Calculated properties

Sn4Se3S (C2) | SCAN+rVV10 | calculated band gap 0.00 eV; vs observed: Sn4Se3S (alloy, Pnma): band gap = 0.99 eV (77 K)
Ca2AgN (Cmcm) | DFT-HSE06 | calculated band gap 0.00 eV
ScMoSnN (P-6m2) | DFT-PBEsol | calculated band gap 0.00 eV
BaSbAsO6 (P312) | DFT-PBEsol | calculated band gap 3.16 eV
FrGdCuS3 (No. 63) | r2SCAN+rVV10 | calculated band gap 0.00 eV
ZrPtPb (F-43m) | DFT-HSE06 | calculated band gap 1.10 eV
TiZnAl (P63/mmc), +1% uniaxial strain along [1-100] | DFT-r2SCAN | calculated band gap 0.00 eV
Na3PaF8 (No. 221) | DFT-HSE06 | calculated band gap 6.62 eV
zincblende MgTe | HSEsol | calculated band gap 3.25 eV; vs observed: band gap = 3.5 eV (quoted in the Experimental column of Table 1)
Ca2Ni3PtSb4 (No. 115) | DFT-r2SCAN | calculated band gap 0.00 eV
TiNbNi2Zn2 (No. 164), +2% strain along [1-100], no Poisson relaxation | DFT-HSE06 | calculated band gap 0.00 eV
SrAgCl4 (No. 59) | DFT-HSE06 | calculated band gap 0.00 eV
Cd2Br3Cl3 (C2), at 1.5 GPa | DFT-HSE06 | calculated band gap 3.58 eV
Cs2CeI6 (No. 164) | PBEsol+U | calculated band gap 0.78 eV
PtCrGeO6 (P42nm) | DFT-HSE06 | calculated band gap 1.55 eV
MgCo2S4 (No. 227) | an optimally tuned hybrid | calculated band gap 1.81 eV